DFT results

[r²SCAN] ordered MgSb0.5As1.5 [Cmc21], at 2 GPa: mean electron mass = 0.37 electron masses
[GGA-PBEsol] Ta2NbSbO10 [Pm] (remark: doubtful): mean electron mass = 1.19 electron masses
[r²SCAN] MgSiAsP [I212121]: mean electron mass = 0.36 electron masses
[r2SCAN+D3(BJ)] C18Cl12 [C2/c]: mean electron mass = 2.85 electron masses
[vdW-DF3-opt2] LiScIrSb [F-43m]: mean electron mass = 0.51 electron masses
[mBEEF] SrHOBr [P63mc], on the lattice of SrHOCl: mean electron mass = 0.39 electron masses
[r2SCAN+rVV10] Bi2S3 [C2/m]: mean electron mass = 0.22 electron masses [experimental value: Bi2S3 (Pnma): electron mass 0.76 m_e (polycrystal, 3.4e+19 carriers per cm³, 295 K)]
[AK13] Ba2TeI2 [R-3m]: mean electron mass = 1.10 electron masses
[r2SCAN+rVV10] Rb3Sc2TiTe6 [C2/m]: mean electron mass = 2.90 electron masses
[GGA-PBEsol] Li2InGaSe4 [I-4]: mean electron mass = 0.22 electron masses
[r²SCAN] LuSc2N3 [P-3m1]: mean electron mass = 0.22 electron masses
[GGA-PBEsol] MgAg2F8 [I422] (remark: doubtful): mean electron mass = 1.77 electron masses
[r²SCAN] AgFeCr4Se8 [F-43m]: mean electron mass = 4.50 electron masses
[HSE06+D3(BJ)] TlIn3H4Te4 [P1]: mean electron mass = 0.30 electron masses
[r2SCAN+rVV10] Sb3O2F5 [P2/c]: mean electron mass = 1.40 electron masses
[r²SCAN] MgHg4S5 [P63mc] (remark: doubtful: the gap is so narrow that the bands may be inverted): mean electron mass = 0.05 electron masses
[r2SCAN+rVV10] C2H8MnN2O4Te2 [P21/c], at 8 GPa: mean electron mass = 0.61 electron masses
[HISS] C18H16N2O4 [P-1] (remark: doubtful): mean electron mass = 2.77 electron masses
[r²SCAN] LuCoH3 [Cmcm]: mean electron mass = 0.58 electron masses
[r2SCAN+rVV10] C5H4CaN2O5 [P21/c]: mean electron mass = 2.90 electron masses
[GGA-PBEsol] orthorhombic Ta3N5, +3% uniaxial strain along [001]: mean electron mass = 0.37 electron masses
[r²SCAN] KNpF8 [P4/nmm]: mean electron mass = 38.00 electron masses
[r²SCAN] Cs2Ga2As2O7 [Imm2]: mean electron mass = 1.10 electron masses
[r²SCAN] Pb2Sn2SSe3 [P4mm] (remark: doubtful: the gap is so narrow that the bands may be inverted): mean electron mass = 0.28 electron masses
[r2SCAN+rVV10] Rb2NpPuSe4 [P2/m]: mean electron mass = 9.20 electron masses
[r²SCAN] LaCuNb2O7Cl [P4/mmm]: mean electron mass = 3.20 electron masses
[r2SCAN+rVV10] C8H5BF3IO4 [P-1]: mean electron mass = 18.00 electron masses
[r2SCAN, without spin-orbit coupling, over all directions] Cd2SnGeP4 [I-4]: mean electron mass = 0.10 electron masses
[r2SCAN+rVV10] SrSn4Te5 [Immm]: mean electron mass = 0.14 electron masses
[r2SCAN+rVV10] Ag3CuCl4 [I-42m]: mean electron mass = 0.27 electron masses
[GGA-PBEsol] Na3AuS2 [R32]: mean electron mass = 0.53 electron masses
[r2SCAN+rVV10] C14H19NO3 [P21]: mean electron mass = 22.00 electron masses